Simulation summary

## ilmenite NiTiO3, uniaxially strained by -1% along [0001]
DFT (PBEsol) results
remark: not the ground state
volume: 10 Å³/atom
measured: unstrained NiTiO3 (R-3): volume 10.08 Å³/atom (diffraction)

## Yb5Si3 (space group P63/mcm, no. 193)
DFT (r2SCAN) results
volume: 25 Å³/atom

## WIr5Ga4 (space group P4/mmm, no. 123)
DFT (r2SCAN) results
volume: 14 Å³/atom

## Mg5VO6 (space group C2/m)
DFT (r2SCAN) results
volume: 9 Å³/atom